Computed values

PBEsol+DMFT predicts that the manganese vanadium silicide Mn<sub>2</sub>VSi (space group F-43m) has a Sommerfeld coefficient γ of 57.48 mJ/(mol K²). r2SCAN gives ordered Zr<sub>0.5</sub>Ti<sub>1.5</sub>Rh (space group P4mm) an E_above_hull of 49 meV/atom, an atomization energy per atom of 5.72 eV/atom, a total density of states (TDOS) at E<sub>F</sub> of 0.51 per eV per atom, a Sommerfeld constant without mass enhancement of 3.63 mJ/(mol K²) and a ρ<sub>calc</sub> of 7.51 g cm⁻³. PBEsol+DMFT predicts that 1T-PdSe<sub>2</sub> (-1% [1-100] uniaxial strain) has a Sommerfeld coefficient γ of 3.105 mJ/(mol K²). r2SCAN gives the strontium cerium iridium oxide Sr<sub>2</sub>CeIrO<sub>6</sub> (space group P2<sub>1</sub>/c) an E_above_hull of 15 meV/atom, an atomization energy per atom of 5.81 eV/atom, a total density of states (TDOS) at E<sub>F</sub> of 0.16 per eV per atom, a Sommerfeld constant without mass enhancement of 3.7 mJ/(mol K²), a ρ<sub>calc</sub> of 7.10 g cm⁻³ and a formation energy per atom including spin-orbit coupling of -2.659 eV/atom. PBEsol+DMFT gives intermetallic Ti<sub>2</sub>Ru<sub>5</sub>Al<sub>3</sub> (1 1 0) (space group P2/m) (5.5-Å-thick slab) a Sommerfeld coefficient γ of 18.17 mJ/(mol K²). r2SCAN gives O<sub>12</sub>Rh<sub>2</sub>Se<sub>4</sub>Sr (space group P2/m) a vibrational entropy S<sub>vib</sub> at T = 50 K of 30 J/(mol K), a vibrational entropy S<sub>vib</sub> at T = 100 K of 104 J/(mol K), a vibrational entropy S<sub>vib</sub> at T = 200 K of 258 J/(mol K), a vibrational entropy S<sub>vib</sub> at T = 298 K of 386 J/(mol K), a vibrational entropy S<sub>vib</sub> at T = 600 K of 665 J/(mol K) and a vibrational entropy S<sub>vib</sub> at T = 1000 K of 895 J/(mol K). r2SCAN+rVV10 predicts that glassy silicon boron germanium lithium oxide (Si<sub>0.56</sub>B<sub>0.25</sub>Ge<sub>0.1</sub>Li<sub>0.09</sub>O<sub>1.74</sub>) (remark: a learned potential made the glass) has a S<sub>vib</sub> at T = 300 K of 1.74 k_B per atom and a zero-point vibrational energy of 106 meV/atom. r2SCAN predicts that intermetallic Y<sub>2</sub>Ni<sub>3</sub>Ga<sub>5</sub> (space group Ibam) has an E_above_hull of 0.0 meV/atom, an atomization energy per atom of 4.29 eV/atom, a total density of states (TDOS) at E<sub>F</sub> of 0.44 per eV per atom, a Sommerfeld constant without mass enhancement of 10.3 mJ/(mol K²) and a ρ<sub>calc</sub> of 7.14 g cm⁻³. r2SCAN gives the thulium cobalt germanide Tm<sub>2</sub>CoGe<sub>2</sub> (space group C2/m) an E_above_hull of 14 meV/atom, a total density of states (TDOS) at E<sub>F</sub> of 0.46 per eV per atom, a Sommerfeld constant without mass enhancement of 5.40 mJ/(mol K²), a ρ<sub>calc</sub> of 9.58 g cm⁻³ and a M<sub>tot</sub> (excl. 4f) of 0.00 μB per formula unit. PBEsol predicts that the magnesium silver phosphide MgAgP (space group P4/nmm) has a lowest optical-branch frequency at the BZ center (negative for an imaginary mode) of 66.25 cm⁻¹, a mean coefficient of linear thermal expansion at T = 300 K of 20.28 ppm/°C, a linear thermal expansivity normal to the c-axis at 300 K of 27.43 ppm/°C, a linear expansion coefficient α<sub>∥c</sub> at 300 K of 5.989 ppm/°C, a Gruneisen gamma at 300 K of 2.380 and a C<sub>P</sub>(T = 300 K) of 73.35 J/(mol K). PBEsol+DMFT gives CrB-type NbB (space group Cmcm) (+3% biaxial strain in the (010) plane) a Sommerfeld coefficient γ of 1.252 mJ/(mol K²). Experimentally, unstrained NbB (Cmcm) has a Sommerfeld coefficient of 1.55 mJ/(mol K²). r2SCAN predicts that AgAu4In (space group Cmmm) has an E_above_hull of 29 meV/atom, an atomization energy per atom of 3.26 eV/atom, a total density of states (TDOS) at E<sub>F</sub> of 0.29 per eV per atom, a Sommerfeld constant without mass enhancement of 4.08 mJ/(mol K²), a ρ<sub>calc</sub> of 15.34 g cm⁻³ and a formation energy per atom including spin-orbit coupling of -0.099 eV/atom. PBEsol+DMFT gives TaNbC (space group Fmmm) a Sommerfeld coefficient γ of 3.171 mJ/(mol K²). PBEsol+DMFT gives the cesium nickel chloride Cs<sub>2</sub>NiCl<sub>5</sub> (space group P4/mmm) a Sommerfeld coefficient γ of 13.424 mJ/(mol K²). r2SCAN gives intermetallic Sr<sub>5</sub>Mg<sub>4</sub>Ag (space group P4/mmm) an E_above_hull of 51 meV/atom, an atomization energy per atom of 1.94 eV/atom, a total density of states (TDOS) at E<sub>F</sub> of 0.86 per eV per atom, a Sommerfeld constant without mass enhancement of 20.2 mJ/(mol K²) and a ρ<sub>calc</sub> of 3.03 g cm⁻³. r2SCAN+rVV10 predicts that In0.44Ga0.3Zr0.26Ox glass (remark: a learned potential made the glass) has a S<sub>vib</sub> at T = 300 K of 2.49 k_B per atom and a zero-point vibrational energy of 65.1 meV/atom. r2SCAN+rVV10 predicts that As<sub>3</sub>La<sub>6</sub>P<sub>2</sub>Sb (space group C2/m) has an E_above_hull of 25 meV/atom, an atomization energy per atom of 5.46 eV/atom, a total density of states (TDOS) at E<sub>F</sub> of 0.04 per eV per atom, a Sommerfeld constant without mass enhancement of 1.1 mJ/(mol K²), a ρ<sub>calc</sub> of 5.78 g cm⁻³ and a formation energy per atom including spin-orbit coupling of -1.756 eV/atom. r2SCAN+rVV10 gives intermetallic RhPdBi<sub>6</sub> (space group C2/m) an E_above_hull of 29 meV/atom, an atomization energy per atom of 3.33 eV/atom, a total density of states (TDOS) at E<sub>F</sub> of 0.41 per eV per atom, a Sommerfeld constant without mass enhancement of 7.76 mJ/(mol K²), a ρ<sub>calc</sub> of 10.51 g cm⁻³ and a formation energy per atom including spin-orbit coupling of -0.092 eV/atom. r2SCAN+rVV10 predicts that intermetallic Ba<sub>2</sub>Zn<sub>3</sub>Bi<sub>4</sub> (space group Cmce) has an E_above_hull of 53 meV/atom, an atomization energy per atom of 2.69 eV/atom, a total density of states (TDOS) at E<sub>F</sub> of 0.30 per eV per atom, a Sommerfeld constant without mass enhancement of 6.39 mJ/(mol K²), a ρ<sub>calc</sub> of 8.39 g cm⁻³ and a formation energy per atom including spin-orbit coupling of -0.504 eV/atom. r2SCAN gives the yttrium iron silicide YFe<sub>2</sub>Si<sub>3</sub> (space group Cmcm) an E_above_hull of 61 meV/atom, an atomization energy per atom of 5.03 eV/atom, a total density of states (TDOS) at E<sub>F</sub> of 0.48 per eV per atom, a Sommerfeld constant without mass enhancement of 6.78 mJ/(mol K²) and a ρ<sub>calc</sub> of 5.45 g cm⁻³. r2SCAN gives GeNi<sub>3</sub>S<sub>2</sub>Se<sub>2</sub> (space group C2) a vibrational entropy S<sub>vib</sub> at T = 50 K of 30.4 J/(mol K), a vibrational entropy S<sub>vib</sub> at T = 100 K of 88.0 J/(mol K), a vibrational entropy S<sub>vib</sub> at T = 200 K of 187.2 J/(mol K), a vibrational entropy S<sub>vib</sub> at T = 298 K of 256.8 J/(mol K), a vibrational entropy S<sub>vib</sub> at T = 600 K of 390.4 J/(mol K) and a vibrational entropy S<sub>vib</sub> at T = 1000 K of 491.2 J/(mol K). r2SCAN+rVV10 predicts that glassy Si<sub>31.6</sub>Y<sub>6.9</sub>O<sub>37.5</sub>N<sub>24</sub> (remark: a learned potential made the glass) has a S<sub>vib</sub> at T = 300 K of 1.64 k_B per atom and a zero-point vibrational energy of 100 meV/atom. PBEsol+DMFT predicts that GdPdBi (space group P42/mmc) has a Sommerfeld coefficient γ of 2.043 mJ/(mol K²). r2SCAN, harmonic gives LiCu2Ga4 (space group P4/mmm) an upper bound over lower bound of the lowest forbidden phonon frequency range (DFT-r2SCAN, 1 if there is none) of 1.59, a phonon zero-point energy computed with the r2SCAN functional of 31.7 meV/atom and a r2SCAN vibrational entropy at 298 K of 242.2 J/(mol K). PBEsol+DMFT gives CN<sub>2</sub>NbW<sub>2</sub> (space group Amm2) a Sommerfeld coefficient γ of 5.778 mJ/(mol K²). PBEsol+DMFT predicts that intermetallic Fe<sub>2</sub>Co<sub>5</sub> (space group C2/m) has a Sommerfeld coefficient γ of 73.22 mJ/(mol K²). r2SCAN predicts that BaAg2Sn2 (space group I4/mmm) has a vibrational entropy S<sub>vib</sub> at T = 50 K of 51.5 J/(mol K), a vibrational entropy S<sub>vib</sub> at T = 100 K of 115.5 J/(mol K), a vibrational entropy S<sub>vib</sub> at T = 200 K of 194.5 J/(mol K), a vibrational entropy S<sub>vib</sub> at T = 298 K of 243.0 J/(mol K), a vibrational entropy S<sub>vib</sub> at T = 600 K of 329.5 J/(mol K) and a vibrational entropy S<sub>vib</sub> at T = 1000 K of 393.0 J/(mol K). r2SCAN predicts that the hafnium cobalt silicide Hf<sub>4</sub>Co<sub>4</sub>Si<sub>7</sub> (space group I4/mmm) has an E_above_hull of 0.0 meV/atom, an atomization energy per atom of 5.87 eV/atom, a total density of states (TDOS) at E<sub>F</sub> of 0.34 per eV per atom, a Sommerfeld constant without mass enhancement of 12.2 mJ/(mol K²), a ρ<sub>calc</sub> of 9.32 g cm⁻³ and a formation energy per atom including spin-orbit coupling of -0.737 eV/atom. PBEsol+DMFT gives intermetallic Co<sub>4</sub>Ni (space group Immm) (-2% (100) biaxial strain) a Sommerfeld coefficient γ of 61.05 mJ/(mol K²). PBEsol gives Cd2V2O7 (space group C2/m) a lowest optical-branch frequency at the BZ center (negative for an imaginary mode) of 83.45 cm⁻¹, a mean coefficient of linear thermal expansion at T = 300 K of 3.328 ppm/°C, a Gruneisen gamma at 300 K of 0.400, a C<sub>P</sub>(T = 300 K) of 210.5 J/(mol K) and a S_298.15 of 256.5 J/(mol K). Experimentally, it has a heat capacity of 223 J/(mol K) (320 K, differential scanning calorimetry). PET-OMAD-S (machine-learned potential) gives BaSrAg2As2 (space group P-3m1) a S_298.15 of 262.32 J/(mol K). PBEsol+DMFT gives intermetallic TaMoCo<sub>4</sub>Al<sub>2</sub> (space group P4/mmm) (+0.75% (001) biaxial strain) a Sommerfeld coefficient γ of 60.712 mJ/(mol K²).